{"formula": "monoclinic InO₆SbSr₂", "sg": "C2/m", "xc": "hybrid DFT (HSE06)", "calculated lowest direct bandgap [eV]": 3.54, "calculated SOC-corrected band gap [eV]": 3.50, "calculated smallest same-k valence-to-conduction gap with SOC [eV]": 3.55, "lab value": "InO6SbSr2 (P21/c): optical gap = 4.0 eV (roughly, leaving aside a weak absorption at lower energies, at room temperature, by diffuse reflectance, on a powder); InO6SbSr2 (P21/c): band gap = 4.2 eV (powder, diffuse reflectance)"}
{"formula": "monoclinic Br₄GaKZn", "sg": "P2₁/m", "xc": "r²SCAN+rVV10", "calculated lowest direct bandgap [eV]": 3.97}
{"formula": "monoclinic Mn₃Ni₂O₈", "sg": "C2/m", "xc": "hybrid DFT (HSE06)", "calculated lowest direct bandgap [eV]": 3.07}
{"formula": "monoclinic InSc₂Se₆Tl₃", "sg": "C2/m", "xc": "r²SCAN+rVV10", "calculated lowest direct bandgap [eV]": 0.48, "calculated SOC-corrected band gap [eV]": 0.10}
{"formula": "monoclinic K₂MgSe₄Zn₂", "sg": "C2/m", "xc": "hybrid DFT (HSE06)", "calculated lowest direct bandgap [eV]": 3.02, "calculated SOC-corrected band gap [eV]": 2.93}
{"formula": "Tl2TeO6", "sg": "P212121", "xc": "hybrid DFT (HSE06)", "calculated lowest direct bandgap [eV]": 1.21}
{"formula": "Li4P2O7", "sg": "P-1", "xc": "GW (G0W0@r²SCAN)", "calculated lowest direct bandgap [eV]": 9.65, "renormalisation factor Z at the valence-band maximum": 0.82, "quasiparticle weight at the conduction band minimum": 0.88}
{"formula": "orthorhombic Bi₂CaMgSr", "sg": "Cmc2₁", "xc": "GW (G0W0@r²SCAN)", "calculated lowest direct bandgap [eV]": 1.20, "renormalisation factor Z at the valence-band maximum": 0.77, "quasiparticle weight at the conduction band minimum": 0.77, "calculated SOC-corrected band gap [eV]": 0.61, "calculated smallest same-k valence-to-conduction gap with SOC [eV]": 0.80}
{"formula": "Mn2HfSe4", "sg": "P2/m", "xc": "r²SCAN+rVV10", "calculated lowest direct bandgap [eV]": 0.71}
{"formula": "monoclinic C₂H₉BKN", "sg": "P2₁/c", "xc": "hybrid DFT (HSE06)", "calculated lowest direct bandgap [eV]": 5.12, "calculated SOC-corrected band gap [eV]": 5.02}
{"formula": "tetragonal Cu₂O₂Sr", "sg": "I4₁/amd", "xc": "hybrid DFT (HSE06)", "calculated lowest direct bandgap [eV]": 3.19, "lab value": "band gap = 3.34 eV (polycrystal, spectroscopic ellipsometry)"}
{"formula": "CsUCl4", "sg": "C2/c", "xc": "hybrid DFT (HSE06)", "calculated lowest direct bandgap [eV]": 0.87}
{"formula": "monoclinic AcBaInS₄", "sg": "P2₁/m", "xc": "r²SCAN+rVV10", "calculated lowest direct bandgap [eV]": 2.25, "calculated SOC-corrected band gap [eV]": 2.08}
{"formula": "orthorhombic CaO₄Sn₂", "sg": "Imma", "xc": "hybrid DFT (HSE06)", "calculated lowest direct bandgap [eV]": 2.70}
{"formula": "monoclinic Al₃InN₄", "sg": "Cm", "xc": "hybrid DFT (HSE06)", "calculated lowest direct bandgap [eV]": 3.57, "calculated SOC-corrected band gap [eV]": 3.56, "calculated density [g/cm^3]": 4.52, "energy above the convex hull of competing phases [meV atom⁻¹]": 102}
{"formula": "monoclinic NiRuTe₄", "sg": "P2₁/c", "xc": "hybrid DFT (HSE06)", "calculated lowest direct bandgap [eV]": 0.59}
{"formula": "monoclinic As₅K₈NbPb", "sg": "C2/c", "xc": "r²SCAN+rVV10", "calculated lowest direct bandgap [eV]": 1.49, "calculated SOC-corrected band gap [eV]": 1.47}
{"formula": "triclinic Ge₂HgO₅", "sg": "P1̄", "xc": "hybrid DFT (HSE06)", "calculated lowest direct bandgap [eV]": 3.04}
{"formula": "orthorhombic AuNaNpTe₃", "sg": "Cmcm", "xc": "hybrid DFT (HSE06)", "calculated lowest direct bandgap [eV]": 1.15}
{"formula": "orthorhombic Cs₂C₃HO₃N₃·2H₂O", "sg": "Imm2", "xc": "DFT (r2SCAN)", "calculated lowest direct bandgap [eV]": 5.08}
{"formula": "vacancy-ordered double perovskite cesium tin(IV) iodide", "case": "geometry from r2SCAN plus rVV10 nonlocal correlation", "xc": "r²SCAN0", "calculated lowest direct bandgap [eV]": 1.58}
{"formula": "hexagonal O₇Si₄Te", "sg": "P6̄2c", "xc": "hybrid DFT (HSE06)", "calculated lowest direct bandgap [eV]": 3.78}
{"formula": "orthorhombic AgBHg₂S₄", "sg": "Pmn2₁", "xc": "hybrid DFT (HSE06)", "calculated lowest direct bandgap [eV]": 1.64, "calculated SOC-corrected band gap [eV]": 1.63, "calculated smallest same-k valence-to-conduction gap with SOC [eV]": 1.63}
{"formula": "Na2Mn3Cl8", "sg": "C2/m", "xc": "hybrid DFT (HSE06)", "calculated lowest direct bandgap [eV]": 5.14}